Calculations on Lu2ThS4 (P2/m) with HSE06 hybrid DFT yield a net spin moment of 0.00 μB/atom.
Calculations on La2AuO2F3 (C2/m) with HSE06 hybrid DFT yield a volume of 18.4 Å³/atom.
With DFT-LDA, we obtain for HfSi₅C₃Ge₃ (Pm, monoclinic) (remark: doubtful: it includes the strain energy of another functional's geometry) a ΔEf of 0.22 eV/atom.
Calculations on BeLiSb (P4/nmm, tetragonal) with PET-OMAD-S (machine-learned potential) yield a volume of 17.4 Å³/atom. When BeLiSb (P63mc) is measured, the volume is 16.78 Å³/atom (diffraction).
Calculations on zinc-blende BP (F-43m) with DFT (PBEsol) yield a directional harmonic mean hole mass ⟨1/mh*⟩⁻¹ of 0.278 mₑ, a Voigt–Reuss–Hill shear modulus of 163.7 GPa, a Hill-averaged Young's modulus of 371.2 GPa, an elastic constant C11 of 345.8 GPa and an elastic constant C12 of 80.32 GPa. In the lab, it shows a shear modulus of 157 GPa (polycrystal, derived from nanoindentation modulus and X-ray bulk modulus), a Young's modulus of 324 GPa, a C11 of 315 GPa (293 K) and a C12 of 100 GPa (zincblende, 298 K, Brillouin scattering).
Calculations on akimotoite (magnesium metasilicate) (R3̄, rhombohedral) (under an applied pressure of 12 GPa) with DFT (PBEsol) yield an elastic constant C33 of 419.1 GPa, an elastic constant C44 of 128.2 GPa, a Voigt-Reuss-Hill Poisson ratio ν_VRH of 0.262, a longitudinal sound speed in the polycrystalline material of 10.60 km/s, a polycrystalline shear wave velocity of 6.022 km/s and a θD from elastic constants of 981.4 K. As measured, MgSiO3 (akimotoite, R-3) at ambient pressure has a Poisson's ratio of 0.24. As measured, MgSiO3 (ilmenite structure, R-3) at ambient pressure has a C33 of 382 GPa (298 K) and a C44 of 106 GPa (298 K). As measured, MgSiO3 (ilmenite, R-3) has a transverse speed of sound of 5.9 km/s (298 K, isotropic aggregate (VRH)). As measured, MgSiO3 (ilmenite, R-3) at ambient pressure has a longitudinal speed of sound of 10.1 km/s (298 K, isotropic average from elastic moduli) and a Debye temperature of 943 K (298 K, from elastic constants, from room-temperature elastic moduli).
With GFN1-xTB (tight binding), we obtain for hexagonal close-packed rhodium (uniaxially strained by -1% along [0001]) an elastic strain energy of 0.624 meV per atom and a uniaxial stress (tension positive) of -1.088 GPa.
Calculations on Mn₂Rb₃P₂Cl (I4mm, tetragonal) with r2SCAN+rVV10 yield a density of 3.40 g cm⁻³, an E_hull (compound itself excluded from the hull) of 43 meV per atom and an energy of cohesion of 3.25 eV/atom.